Computed values

Formula  Space group  Case  Method  Volume per atom [A^3/atom]  expt.
CuAgBa₂Se₂F₂  P4̄m2, no. 115  -  r2SCAN  21.5  -
Rh₄Zr₄SbAs₃  P4̄3m, no. 215  ε_[001] = -1.5%, uniaxial  PET-OMAD-S (machine-learned potential)  18.8  -
Al₃GaPSb₃  R3m, no. 160  -  PET-MAD-S 1.6 (machine-learned potential)  27.2  -
Cd4SSe2Te  I-42m  -  Stillinger-Weber (force field)  28.4  -
Ba8Bi3PBr4  R-3m  -  r²SCAN+rVV10  41.1  -
ordered AlP₀.₈Sb₀.₂  I4̄, no. 82  -  r²SCAN+D4  21.9  -
Ag₂LiSb  I4/mmm, no. 139  -  r2SCAN  18.9  -
Ta2MoO6  P-31m  -  r²SCAN+U  11.9  -
MgZnO2  P-4m2  -3% biaxial strain in the (001) plane  rigid-ion Morse (force field)  11.7  -
YPd2Ag3  P6/mmm  -  r2SCAN  19.1  -
LaIrPtP2  P4/nmm  -  r2SCAN  17.5  -
Co2VSn  Fm-3m  -  r2SCAN  13.3  volume 13.46 Å³/atom (diffraction)